crystal  space group  case  observed  method  result
BiTeCl  P6$_3$mc  2D sheet, 2 monolayers  BiTeCl (P63mc): band gap 0.77 eV (an absorption edge that doping may raise slightly, at 5 K, by infrared transmission, on thin flakes)  HSE06@PBE  calculated lowest direct band-gap energy E$_{dir}$ 1.760 eV
Ag2ZnSnS4  I-42m  -  -  CAM-B3LYP  calculated lowest direct band-gap energy E$_{dir}$ 4.083 eV
Pb$_2$CdSnSe$_4$  R3m  (11-20)-oriented surface, 10.5 Å thick  -  HSE12  calculated lowest direct band-gap energy E$_{dir}$ 1.238 eV
Al$_8$N$_4$AsP$_3$  Cm  uniaxial strain ∥ [010]: +2.25%  -  TPSSh  calculated lowest direct band-gap energy E$_{dir}$ 0.762 eV
zinc-blende BeS  F-43m  +2% (001) biaxial strain  -  GGA-PBEsol  calculated lowest direct band-gap energy E$_{dir}$ 5.417 eV
SbAsN6  R3  +1.5% uniaxial strain along [11-20], other dimensions held  -  GGA-PBEsol  calculated lowest direct band-gap energy E$_{dir}$ 0.826 eV
Mg$_5$BeSSe$_5$  R3  -  -  HSE  calculated lowest direct band-gap energy E$_{dir}$ 3.901 eV; directionally averaged hole effective mass (harmonic mean) 0.579 mₑ; VRH shear modulus G 20.97 GPa; Hill Young's modulus E$_H$ 55.76 GPa; elastic stiffness constant C$_{11}$ 85.68 GPa; elastic stiffness constant C$_{12}$ 43.95 GPa
PbF$_3$  Fm-3m  -  -  HSE  calculated lowest direct band-gap energy E$_{dir}$ 3.838 eV
ZnS  P6$_3$/mmc  -  ZnS (β, F-43m): band gap 3.6 eV (0 K)  GGA-PBEsol  calculated lowest direct band-gap energy E$_{dir}$ 1.133 eV
Sr$_2$Cu$_2$HfSe$_5$  C2/m  -  -  HISS+SOC  calculated lowest direct band-gap energy E$_{dir}$ 1.310 eV
RbCdYF$_6$  P312  -  -  r²SCAN  calculated lowest direct band-gap energy E$_{dir}$ 5.891 eV
Lu2Cu2SrPbS6  Amm2  -0.75% uniaxial strain along [100]  -  HISS  calculated lowest direct band-gap energy E$_{dir}$ 3.129 eV; directionally averaged hole effective mass (harmonic mean) 1.658 mₑ